Simulation summary

Crystal & Space group & System & Method & Volume [Å³ per atom] & experimental value \\
\hline
triclinic C22H24S2 & P-1, triclinic & - & PET-OMAD-S+D3(BJ) (machine-learned potential) & 8.8 & volume = 9.79 Å³/atom (300 K, diffraction) \\
tetragonal Ni2Pd5Cu & I4/mmm, tetragonal & - & r2SCAN meta-GGA & 13.8 & - \\
trigonal MgAl2Ge2 & P-3m1, trigonal & - & HSE06 hybrid DFT & 19.7 & - \\
monoclinic Y5Bi2O6F9 & Pc, monoclinic & - & r2SCAN meta-GGA & 13.7 & - \\
monoclinic Cd2Sn2As2BiSb & C2, monoclinic & - & HSE06 hybrid DFT & 32.2 & - \\
monoclinic Mn2PtAu4 & C2/m, monoclinic & - & r2SCAN meta-GGA & 16.4 & - \\
rhombohedral Ce2Ir3Be & R-3m, rhombohedral & - & r2SCAN meta-GGA & 17.0 & - \\
trigonal RbNiO6I & P312, trigonal & under 1.5 GPa & PBEsol+U & 14.8 & - \\